LaPd₄Se₂ in P4₂/mnm, no. 136 by r²SCAN → Vzz(La) 6.48 ×10²¹ V/m², La-site field-gradient asymmetry parameter 0.21, La quadrupolar coupling magnitude 32.3 MHz, maximum lanthanum nuclear quadrupole resonance (NQR) frequency 6.88 MHz, Vzz(Se) -20.8 ×10²¹ V/m², Se-site field-gradient asymmetry parameter 0.21
NiGeS in Pca2₁, no. 29 by r²SCAN → formation energy from the elements -0.41 eV/atom
LiTlUBr6 in P-31c by HSE → calculated bandgap energy 2.77 eV
tantalum tetratelluride in P4/ncc, no. 130, at 600 kelvin by r²SCAN+rVV10 (remark: metallic, and in good metals electrons carry most of the heat; the lattice part leaves out scattering by electrons, so may be too high) → lattice thermal conductivity (kL) 1.9 W/mK, κL (isotopically pure) 1.9 W/mK, lattice thermal conductivity including grain-boundary scattering (100 nm grains) 1.3 W/mK, thermal diffusivity of the lattice 1.4 mm²/s, isochoric volumetric heat capacity 1.39 MJ/(m³ K), heat-capacity-weighted anharmonic phonon linewidth as a percentage of frequency 2.0
Mo5SiB2 in I4/mcm by r²SCAN → RMS Fermi velocity vF,rms 4.33 10⁵ m/s, ωp,a 4.51 eV, ħω_p,b 4.51 eV, c-axis plasma energy ħω_p 4.96 eV
CaCuNpSe₃ in Cmcm, no. 63 by HSE → calculated smallest valence-to-conduction band separation at the same k-point 1.41 eV
ScMgSn₂ in P4/mmm, no. 123 by r²SCAN → average Bader charge of Sc 1.38 e, average Bader charge of Mg 1.46 e, average Bader charge of Sn -1.42 e
yttrium palladium borocarbide in I4/mmm, no. 139 by r²SCAN → mean on-site force constant Φii of Y 83 N/m, mean on-site force constant Φii of Pd 201 N/m, mean on-site force constant Φii of B 211 N/m, mean on-site force constant Φii of C 356 N/m
NdZn₅ in P6/mmm, no. 191 by r²SCAN → a-axis plasma energy 4.3 eV, plasma energy along the c axis 5.2 eV
Y₇Pd₂Se₂ in Imm2, no. 44 by MS-PBEl (remark: doubtful: it includes the strain energy of another functional's geometry) → formation energy from the elements -1.01 eV/atom
ZnIn₂Te₂S₂ in P1, no. 1, holes by HSE06 + spin-orbit coupling → maximum S²σ/τ at 300 K 5.6 ×10¹⁰ W/(m K² s), maximum S²σ/τ at 600 K 15 ×10¹⁰ W/(m K² s), maximum S²σ/τ at 900 K 26 ×10¹⁰ W/(m K² s)
calcium yttrium aluminate in Pnma, no. 62 by an estimate of Ce³⁺'s light (PBEsol ΔSCF and a learned potential's force constants) → predicted Stokes shift ΔS of the Ce³⁺ activator 0.36 eV, estimated bandwidth of each component of the Ce³⁺ emission doublet at 300 K 261 meV
RuPdO2 in R-3m by HSE → D(E) averaged from about 0.2 eV below to about 0.2 eV above EF 0.421 states/eV per atom, mean Fermi speed 4.949 10⁵ m/s
LaRhGe₃ in I4mm, no. 107, (001) face, terminated by La over Ge and, on the other side, terminated by Rh over 2 Ge by r²SCAN → mean specific surface energy 1.40 J m-2, mean surface stress (fxx + fyy)/2 (tension positive) 0.4 N/m
walstromite (BaCa₂Si₃O₉), Nd replacing Ca (NdCa), 2i site at (0.27, 0.22, 0.49), under the growth conditions most favorable for the defect by r²SCAN with HSE06 band edges → defect formation energy at mid-gap -0.78 eV
MgNb₂Rh₃ in P4/mmm, no. 123 by r²SCAN → unscreened free-electron (Drude) plasma energy 5.65 eV, lowest principal unscreened plasma frequency 4.94 eV, lowest plasmon energy ħω_pl 12.28 eV, Q_LSP (−ε′/ε″) at 633 nm 0.10, opaque-surface solar absorptance α_sol 36 %, luminous transmittance T_lum for a 10 nm thin film 17 %
cobalt thiogallate in I-4, no. 82 by r²SCAN and PBEsol+U → wavenumber ν̃ of the most intense IR line 329 1/cm, integrated intensity of the strongest infrared absorption band 1203 km/mol, total IR intensity 1904 km/mol, wavenumber of the highest-lying longitudinal polar phonon 385 1/cm
Co7Ni2Cu in P3m1 by r²SCAN → volume per atom 10.7 Å3/atom
Sr2Sn3O8 in C2/m by r²SCAN → energy offset between the first and second valence bands 0.06 eV
tantalum oxide tribromide in C2/m, no. 12 by r²SCAN → formation energy from the elements -1.66 eV/atom
LaYTe2 in R-3m by r²SCAN+rVV10 → ħω_p 5.03 eV, root mean square (RMS) electron velocity on the Fermi surface 6.97 ×10⁵ m/s, product of resistivity and mean free path 14.4 ×10⁻¹⁶ Ω m², minimum plasma energy ħω_p 4.95 eV, maximum Drude plasma frequency 5.18 eV, ρλ product along the best axis 13.6 ×10⁻¹⁶ Ω m²
Cr₂InB in P6₃/mmc, no. 194 by PET-OMat-S (machine-learned potential) → isotropic shear modulus μ (Hill approximation) 88.66 GPa, Young's modulus E in the Hill approximation 214.1 GPa, second-order elastic constant C11 220.7 GPa, second-order elastic constant C12 33.32 GPa, second-order elastic constant C13 84.77 GPa, second-order elastic constant C33 276.0 GPa
Ba₆RhP₂I₃ in C2/m, no. 12 by r²SCAN+rVV10 shifted to the HSE06 gap → RI at 589 nm (close to the ab-plane normal) 3.32, refractive index at 589 nm for light polarized at 4° to a 3.57, b-axis refractive index at 589 nm 3.58
double perovskite NaLa₂TaO₆, -0.5% (001) biaxial strain by PET-OMAD-S (machine-learned potential) → volume per atom 14.0 Å3/atom